First-principles data

crystal; space group; case; observed; method; remark; result
BaCuSeF; No. 129; on the r2SCAN structure; band gap 3.0 eV (optical measurement); LC-ωPBE; -; computed energy band gap 7.2 eV
LaCr3(BO3)4; No. 155; -; -; r2SCAN+U; -; "elastic constant C11 362 GPa; elastic constant C12 175 GPa; elastic constant C13 119 GPa; elastic constant C33 209 GPa; elastic constant C44 67.9 GPa; elastic constant C14 39.8 GPa"
HfTiO4(110) surface; No. 65; outermost layer O, subsurface Hf, from the bulk band edges; -; DFT-HSE06; -; surface electron affinity χ 5.0 eV
NdTe5; No. 62; -; -; r2SCAN+D4; -; "sliding barrier ΔE_slide 11.97 meV/Å^2; sliding barrier ΔE_slide (larger value if there are two inequivalent gaps) 11.97 meV/Å^2"
sinoite (Si2N2O); -; O-vacancy pair (O_{N}–V_{Si}); -; DFT-HSE06; "O_N–v_Si can rearrange into a lower defect; shallow levels aren't counted"; upper limit of the stable charge-state range 1 e
K5As4; No. 88; -; -; r2SCAN+rVV10; -; "shear modulus G 8 GPa; modulus of elasticity in tension 21 GPa"
Rb7Au5H2; Immm; -; -; DFT-r2SCAN; -; "absorptive part of the interband relative permittivity at 0.5 eV 21; absorptive part of the interband relative permittivity at 0.75 eV 9.8; absorptive part of the interband relative permittivity at 1 eV 6.4; absorptive part of the interband relative permittivity at 1.25 eV 2.0; absorptive part of the interband relative permittivity at 1.5 eV 1.2; absorptive part of the interband relative permittivity at 2 eV 0.74"
Ba2Mg4Sn3Bi; No. 115; -; -; DFT-r2SCAN; -; "Ba 5d partial density of states at the Fermi level per eV per Ba atom 0.085; Sn 5s partial density of states at the Fermi level per eV per Sn atom 0.014; Sn 5p partial density of states at the Fermi level per eV per Sn atom 0.34; Bi 6s partial density of states at the Fermi level per eV per Bi atom 0.036; Bi 6p partial density of states at the Fermi level per eV per Bi atom 0.25"